Calculations on GaAlP₂ (space group P4̄m2, no. 115) (ε_biax = +3.6% in the (110) plane, all other strains zero) with LDA (remark: doubtful) yield an electron band mass of 0.34 m0.

Calculations on Cs₂HgBr₄ (space group P2₁/c, no. 14) with r2SCAN+rVV10 yield a mass density of 4.76 g/cc, an E_hull (compound itself excluded from the hull) of 3 meV atom⁻¹ and a cohesive energy E_c of 2.61 eV per atom.

Calculations on Nb3Be2B2 (space group Immm) with r2SCAN yield an atomic volume of 11.4 A^3/atom.

Calculations on CsCdSb (space group P2₁3, no. 198) with PBE yield a ΔH_f of -0.37 eV per atom.

With HSE06, we obtain for BaHg₂P₂ (space group I4₁/amd, no. 141) a computed smallest direct band-gap energy E_g,dir of 1.36 eV.

With r2SCAN, we obtain for CaScAu₂Si₂ (space group P6̄m2, no. 187) a K_0 of 89 GPa.

Calculations on beta-Ag₂HgI₄ with HSE06 yield a computed smallest direct band-gap energy E_g,dir of 2.20 eV. Experiment gives Ag2HgI4 (I-4) a band gap of 2.45 eV (nanostructure, diffuse reflectance).

Calculations on α-Ta₂C (under 3 GPa) with LDA yield a lowest zone-center optical phonon frequency (negative if imaginary) of 133.0 cm-1.